Within hybrid DFT (HSE06), a neutral Ta-on-Sn antisite in TaSn2 (I4/mcm, No. 140) (supercell of 24 atoms, under tin-rich conditions) (remark: doubtful: it includes the strain energy of another functional's geometry) is found to have an E_f of 1.05 eV.
Within DFT (r2SCAN), Rh2Ir (I4/mmm, No. 139) is found to have a lightness (L*) of 92, a CIE a* of -2, a CIE b* of 3 and a C* value in CIELAB color space of 3.
Within optPBE-vdW, A15 Nb3Rh (uniaxially strained by +1% along [110], zero transverse strain) is found to have a density of states within about 0.2 eV of the Fermi energy of 0.811 states/eV per atom, an E_strained − E_unstrained of 1.196 meV atom⁻¹ and a uniaxial stress σ (positive in tension) of 2.947 GPa.
MoIr3 (P63/mmc) (-1.5% uniaxial strain along [1-100]) was studied in PET-OMAD-S (machine-learned potential), where its average volume per atom equals 14.1 A^3/atom. Experimentally, unstrained MoIr3 (P63/mmc) has a volume of 14.29 Å³/atom (diffraction).